Computed values

trigonal CsKPtF₆ in P3̄1c | DFT-r2SCAN | computed minimum direct band gap with spin-orbit coupling: 3.13 eV
monoclinic Pb₂Sn₃S₈ in C2/m | r²SCAN+rVV10 | computed minimum direct band gap with spin-orbit coupling: 1.27 eV
cubic Ba₂PdThO₆ in Fm3̄m | DFT-r2SCAN | computed minimum direct band gap with spin-orbit coupling: 2.13 eV
trigonal Bi₂CdO₆ in P321 | DFT-r2SCAN | computed minimum direct band gap with spin-orbit coupling: 0.23 eV
CuTeSeCl in P21/c | r²SCAN+rVV10 | computed minimum direct band gap with spin-orbit coupling: 1.01 eV
C18H18Bi2Br6S4 in P-1 | r²SCAN+rVV10 | computed minimum direct band gap with spin-orbit coupling: 1.85 eV
SrGaAlTe4 in P4/nbm | r²SCAN+rVV10 | computed minimum direct band gap with spin-orbit coupling: 1.00 eV
monoclinic RbBaHgBr₅ in C2/c | r²SCAN+rVV10 | computed minimum direct band gap with spin-orbit coupling: 2.84 eV
triclinic HgGa₂Se₃S in P1 | r²SCAN+rVV10 | computed minimum direct band gap with spin-orbit coupling: 1.45 eV
tetragonal cesium octafluororhenate(VII) in P4/nmm | DFT-r2SCAN | computed minimum direct band gap with spin-orbit coupling: 2.26 eV
monoclinic Na₂TlGaBr₄ in P2/m | r²SCAN+rVV10 | computed minimum direct band gap with spin-orbit coupling: 3.08 eV
monoclinic strontium yttrium tantalate in C2/m | DFT-r2SCAN | computed minimum direct band gap with spin-orbit coupling: 4.38 eV [lab value: Sr2YTaO6 (P21/c): optical gap = 4.7 eV (at room temperature, from the onset of optical absorption)]
monoclinic PbCdI₄ in C2/m | r²SCAN+rVV10 | computed minimum direct band gap with spin-orbit coupling: 2.30 eV
monoclinic Hg₂GeF₈ in C2/m | DFT-r2SCAN | computed minimum direct band gap with spin-orbit coupling: 2.48 eV
CsCl-type thallium iodide in Pm3̄m | r²SCAN+rVV10 | computed minimum direct band gap with spin-orbit coupling: 1.96 eV [lab value: TlI (Cmcm): band gap = 2.8 eV]
tetragonal Pb₁₂Ta₉O₂₀F₂₉ in I4/m | DFT-r2SCAN | computed minimum direct band gap with spin-orbit coupling: 3.53 eV